r2SCAN meta-GGA run on LiBa4B3N6 (Im-3m) finished: E_f = -1.17 eV per atom
r2SCAN meta-GGA run on Zr₂InSn₃H₄ (C2, #5) finished: E_f = -0.11 eV per atom
r2SCAN meta-GGA run on Mg₃ReH₇ (P6₃/mmc, #194) finished: E_f = -0.31 eV per atom
DFT (PBEsol) run on NaRhTe₂ (R3m, #160) finished: E_f = -0.55 eV per atom
BEEF-vdW run on BaAg₂MoS₄ (I222, #23) (remark: not the ground state) finished: E_f = -0.78 eV per atom
r2SCAN meta-GGA run on VFeGa (I4mm, #107) finished: E_f = -0.12 eV per atom
r²SCAN+rVV10 run on Tl₂TeO₆ (P2/c, #13) finished: E_f = -0.97 eV per atom
r²SCAN+rVV10 run on IrCu3H6 (Im-3m) finished: E_f = 0.11 eV per atom
r2SCAN meta-GGA run on CuZn₂O₃ (Cc, #9) finished: E_f = -1.22 eV per atom
r2SCAN meta-GGA run on Ba2PtGa5 (Cmcm) finished: E_f = -0.58 eV per atom
r2SCAN meta-GGA run on Mg₂ZrTaN₄ (P2/m, #10) finished: E_f = -1.43 eV per atom
r²SCAN+rVV10 run on FeNbTe₃ (P2₁/m, #11) finished: E_f = -0.36 eV per atom
r²SCAN+D3(BJ) run on silicon ditelluride (Ibam, #72) finished: E_f = -0.05 eV per atom
r2SCAN meta-GGA run on cubic Laves phase GdFe₂ finished: E_f = 0.00 eV per atom [measured: formation enthalpy = -35 kJ/mol, or -0.12 eV per atom (at 298 K, by solution calorimetry)]
r2SCAN meta-GGA run on MgAgP (P6₃/mmc, #194) finished: E_f = -0.20 eV per atom
r²SCAN+D3(BJ) run on Bi₅SbS₃Te₆ (Cm, #8), 2D slab, 1 monolayer finished: E_f = -0.22 eV per atom
r2SCAN meta-GGA run on Hf3TcAl2 (P-3m1) finished: E_f = -0.41 eV per atom
r2SCAN meta-GGA run on Zr₅In₂Cd (I4/mmm, #139) finished: E_f = -0.25 eV per atom
r2SCAN meta-GGA run on Ti₄Ni₃Zn (R-3m, #166) finished: E_f = -0.30 eV per atom
r2SCAN meta-GGA run on Li₂In(HPO₄)(PO₄) (P2₁, #4) finished: E_f = -2.28 eV per atom
r2SCAN meta-GGA run on ScHfRuCu (P4mm, #99) finished: E_f = -0.49 eV per atom
HSE06 hybrid DFT run on Pb₂In₂S₃Po₂ (P-3m1, #164) (remark: doubtful: it includes the strain energy of another functional's geometry) finished: E_f = -0.39 eV per atom
r2SCAN meta-GGA run on Ni₅Zn₂B₂ (Cmce, #64) finished: E_f = -0.24 eV per atom
r²SCAN+U+rVV10 run on NaCuPuCl₆ (P-31c, #163) finished: E_f = -1.75 eV per atom
r²SCAN+rVV10 run on SbTe (P-3m1, #164) finished: E_f = -0.11 eV per atom
r²SCAN+U run on NiSiF6 (R-3) finished: E_f = -3.01 eV per atom
r2SCAN meta-GGA run on Gd₃YTa₁₂O₃₆ (Cm, #8) finished: E_f = -3.30 eV per atom
r2SCAN meta-GGA run on CuPdZr₂F₁₁ (C2/m, #12) finished: E_f = -3.11 eV per atom
r2SCAN meta-GGA run on Mn2CoSn (F-43m) (remark: doubtful: it includes the strain energy of another functional's geometry) finished: E_f = 0.10 eV per atom
r2SCAN meta-GGA run on Co₅CuIn₆ (Cmmm, #65) (remark: doubtful) finished: E_f = 0.15 eV per atom
PET-OMat-S (machine-learned potential) run on IrCo₄ (C2/m, #12) finished: E_f = 0.04 eV per atom
TM run on CuAg2Pd (I4/mmm) finished: E_f = 0.00 eV per atom